compound	space group	system	functional	volume [Å³ per atom]	measured
Mo2RhAl	Pmmm, no. 47	-	PET-OMAD-S (machine-learned potential)	14.5	-
Ga3AlAs3P	R3m, no. 160	-	DFT (PBEsol)	22.1	-
AgNCO	Cmcm, no. 63	(010) biaxial strain, ε = +1.6%	r2SCAN+D3(BJ)	15.0	-
Zn4B6O13	I-43m	-	r2SCAN meta-GGA	9.0	volume = 9.07 Å³/atom (180 K, diffraction)